We ran hybrid DFT (HSE06) on ordered Mg0.5Zn0.5SiSb1.5P0.5 (space group P1, no. 1) (remark: without LO-TO splitting) and found that its highest zone-center phonon frequency is 443 cm⁻¹. Measurements on ZrTi2O (Cmmm) find a volume of 15.04 Å³/atom (diffraction). When ZrTi2O (space group Imma, no. 74) is calculated with DFT (PBEsol) (remark: doubtful: the cells may differ in a second way, such as a distortion that only some of them made, so their differences needn't come from the stated change), the volume is 14.5 Å³ per atom. When CsRbSiSeS2 (space group C2/m) is calculated with r2SCAN+rVV10, the field gradient Vzz (Cs) is 3.90 ×10²¹ V/m², the field gradient's asymmetry (Cs) is 0.34, the quadrupole coupling size (Cs) is 0.323 MHz, the highest NQR line (Cs) is 0.068 MHz, the field gradient Vzz (Rb) is 3.45 ×10²¹ V/m² and the field gradient's asymmetry (Rb) is 0.02. We ran PET-MAD-S 1.6 (machine-learned potential) on MgCdB4 (space group Pmma) and found that its energy relative to the Pmmm order is -0.324 meV/atom. We ran DFT (r2SCAN) on CaNi4Zn (space group P-6m2) and found that its permittivity at 633 nm (ε1) is -9.8 and its permittivity at 633 nm (ε2) is 20. We ran DFT (PBEsol) on Ba3ZnAs2O (space group P4/mmm, no. 123) (at a pressure of 1 GPa) (remark: doubtful: the gap is so narrow that the bands may be inverted) and found that its mean electron effective mass is 0.39 electron masses. When BaBi2SnS6 (space group R3, no. 146) is calculated with r2SCAN+rVV10 shifted to the HSE06 gap, the refractive index at 589 nm (across c) is 3.92 and the refractive index at 589 nm (along c) is 3.73. We ran r2SCAN+rVV10 on ordered InTe0.5S2.5 (space group P-1, no. 2) and found that its density is 4.08 g/cm³, its energy above competing phases is 68 meV/atom and its cohesive energy is 3.31 eV/atom.